compound & symmetry & case & measured & functional & energy of formation [eV per atom] \\
\hline
MgPd$_{6}$SnB & P4/nmm & - & - & r²SCAN & -0.53 \\
KB$_{2}$F$_{7}$ & P2$_{1}$/c & - & - & r²SCAN & -3.15 \\
Y$_{2}$Au$_{2}$Sn & P4$_{2}$/mnm & - & - & r²SCAN & -0.92 \\
HfTi$_{4}$Ru$_{3}$ & Im-3m & - & - & r²SCAN & -0.46 \\
NaAgB$_{2}$S$_{4}$ & I422 & - & - & PET-OMat-S (machine-learned potential) & -0.41 \\
HfF2 & I4/mmm & - & - & GGA-PBEsol & -2.21 \\
SiSeS & I2$_{1}$2$_{1}$2$_{1}$ & - & - & HSE & -0.60 \\
SrAs$_{3}$ & C2/m & - & - & r2SCAN+rVV10 & -0.75 \\
NaHoF$_{4}$ & P4/nbm & - & NaHoF4 (alloy, P-6): formation enthalpy -2308 kJ/mol (298 K, oxide melt solution calorimetry) & r2SCAN+rVV10 & -4.07 \\
YCoB$_{2}$ & Pnma & spin-restricted & - & r²SCAN & -0.49 \\
Mo$_{2}$GaAlB$_{2}$ & Amm2 & - & - & r²SCAN & -0.41 \\
BrF3 & Cmc21 & - & - & r²SCAN & -0.92 \\
Zn$_{2}$PF & P2$_{1}$ & - & - & r2SCAN+rVV10 & -1.11 \\
Ba6AuInN2 & P-6m2 & - & - & r²SCAN & -0.60 \\
Y$_{2}$Ag$_{2}$MgSn & P3m1 & superlattice, 1/1 stacking & - & GGA-PBE & -0.38 \\
Be2NbN3 & P61 & - & - & r²SCAN & -1.13 \\